{"compound": "PbHF3", "space_group": "P21/m", "method": "HSE06", "calculated band gap [eV]": 5.85}
{"compound": "MgZn2MnO4", "space_group": "I-42m", "method": "HSE06", "calculated band gap [eV]": 2.28}
{"compound": "Ta3CrMg3N8", "space_group": "R-3m, #166", "method": "r²SCAN", "calculated band gap [eV]": 0.33}
{"compound": "zinc-blende gallium nitride", "space_group": "F-43m, #216", "system": "-0.8% strain applied along the [110] axis", "method": "r²SCAN", "calculated band gap [eV]": 2.11, "measured": "unstrained GaN (cubic, F-43m): band gap 3.3 eV"}
{"compound": "CuAl2Se4O12", "space_group": "P21/c, #14", "method": "HSE06", "calculated band gap [eV]": 4.03}
{"compound": "ordered Hf0.5Zr0.5Cl2", "space_group": "Pm, #6", "method": "rVV10", "calculated band gap [eV]": 0.78}
{"compound": "Ba3V2O8", "space_group": "R-3m", "method": "HSE06", "calculated band gap [eV]": 5.38, "measured": "optical gap 3.57 eV (powder, diffuse reflectance edge)"}
{"compound": "AuCoS2", "space_group": "P2/c", "method": "HSE06", "calculated band gap [eV]": 0.77}
{"compound": "ordered Hf0.8Zr0.2S1.6Te0.4", "space_group": "P3m1, #156", "method": "HSE06", "calculated band gap [eV]": 0.00}
{"compound": "Ce2O2S", "space_group": "P-3m1, #164", "method": "r²SCAN", "calculated band gap [eV]": 0.16}
{"compound": "ordered Mg0.5Hg0.5Se(010) surface", "space_group": "Cm, #8", "system": "d_slab = 8.6 Å", "method": "HSE03", "calculated band gap [eV]": 2.12}
{"compound": "B4AsSb3", "space_group": "R3m, #160", "method": "r²SCAN", "calculated band gap [eV]": 0.84}